Simulation summary

[r2SCAN+rVV10] C2H4N4S (space group P21/c): bulk modulus K = 18 GPa
[r2SCAN meta-GGA] Mg3Rh4Al (space group R-3m): bulk modulus K = 148 GPa
[r2SCAN meta-GGA] CuGaSiTe4 (space group I-4): bulk modulus K = 37 GPa
[DFT (PBEsol)] ZrNb2C2 (space group Immm): bulk modulus K = 208 GPa
[r2SCAN meta-GGA] La2NCl3 (space group Ibam): bulk modulus K = 46 GPa
[r2SCAN meta-GGA] YMn8Fe4 (space group Cm): bulk modulus K = 81 GPa
[rVV10] MgWO4 (space group C2/c): bulk modulus K = 62 GPa; vs measured: MgWO4 (wolframite, P2/c): bulk modulus 160 GPa (powder, high-pressure x-ray diffraction)
[r2SCAN meta-GGA] ScFeIr2 (space group Fm-3m): bulk modulus K = 208 GPa
[r2SCAN meta-GGA] HfZrOs2 (space group Fm-3m): bulk modulus K = 228 GPa
[r2SCAN meta-GGA] Nb6InAl (space group Pm-3): bulk modulus K = 163 GPa
[DFT (PBEsol)] La2Ir2GeSi (space group P4mm): bulk modulus K = 77 GPa
[PET-OMat-S (machine-learned potential)] Cd5S3SeTe (space group R3m): bulk modulus K = 46 GPa
[DFT (PBEsol)] TiNiAg (space group I4mm): bulk modulus K = 157 GPa
[r2SCAN meta-GGA] Ca4Ni3Cu (space group Pmm2): bulk modulus K = 45 GPa
[r2SCAN+rVV10] CsHf8N10 (space group R3m): bulk modulus K = 127 GPa
[r2SCAN meta-GGA] CuScF5 (space group C2/c): bulk modulus K = 93 GPa